First-principles data

[r2SCAN+U+rVV10] Li2MoBr6 (space group R-3): magnetic moment = 0.22 μB/atom
[DFT-HSE06] MnGeO4 (space group I41md): magnetic moment = 0.00 μB/atom
[DFT-r2SCAN] TiZn2O4 (space group C2/m): magnetic moment = 0.00 μB/atom
[r2SCAN+rVV10] PuK3Sb2Se6 (space group C2/m): magnetic moment = 0.00 μB/atom
[DFT-HSE06] VO2 (space group C2) (remark: the magnetic order is undecided): magnetic moment = 0.33 μB/atom
[DFT-r2SCAN] Al7MnTa4 (space group R-3m): magnetic moment = 0.00 μB/atom
[r2SCAN+rVV10] Sn2PtTl2Cs2Te9 (space group Fmmm): magnetic moment = 0.00 μB/atom
[HSEsol] GaAgFr2F6 (space group Fm-3m): magnetic moment = 0.00 μB/atom
[r2SCAN+rVV10] ScSiSe (space group P-3m1): magnetic moment = 0.00 μB/atom
[DFT-r2SCAN] RuBa3O6 (space group C2/m): magnetic moment = 0.00 μB/atom
[MS0] CoPtNi2N (space group P4/mmm) (remark: not the ground state): magnetic moment = 0.28 μB/atom
[DFT-r2SCAN] In7Pt2Pu (space group I4/mmm): magnetic moment = 0.00 μB/atom
[r2SCANh] GaNd3O6 (space group Cmc21) (remark: 4f moments left out): magnetic moment = 0.00 μB/atom
[DFT-PBEsol] CoMn2Ge (space group P4/mmm), biaxially strained by -3% in the (001) plane: magnetic moment = 1.17 μB/atom [measured: unstrained CoMn2Ge (F-43m): saturation moment per atom 0.7475 μB (polycrystal, 5 K, SQUID)]
[DFT-r2SCAN] Rh3EuB2 (space group P6/mmm): magnetic moment = 1.16 μB/atom [measured: Rh3EuB2 (phase not stated): saturation moment per atom 0.0933 μB (ground state)]
[DFT (LDA)] NiInAg2F8 (space group P2/m): magnetic moment = 0.11 μB/atom
[DFT-HSE06] Fe3Sr2O5 (space group Cmmm), at the lattice parameters of Sr2Cu3O5 (remark: doubtful: it relaxed to a cell whose proportions differ from the given one's by over 8%): magnetic moment = 1.20 μB/atom
[DFT-r2SCAN] NiCuGe3O8 (space group Cm), under biaxial strain of -2.25% in the (100) plane, other dimensions fixed (remark: doubtful: two programs disagree under PBEsol): magnetic moment = 0.23 μB/atom
[DFT-r2SCAN] OsMg2EuH8 (space group P-3m1): magnetic moment = 0.58 μB/atom
[DFT-r2SCAN] Co4Hf3Mg (space group R-3m): magnetic moment = 0.27 μB/atom
[DFT-r2SCAN] NiCo3 (space group Imm2): magnetic moment = 1.54 μB/atom
[DFT-HSE06] InAg2Gd2 (space group P4/mbm): magnetic moment = 3.04 μB/atom
[DFT-r2SCAN] AlFe3C (space group R-3m): magnetic moment = 0.00 μB/atom
[r2SCAN+rVV10] In2NpF4 (space group P-1): magnetic moment = 0.00 μB/atom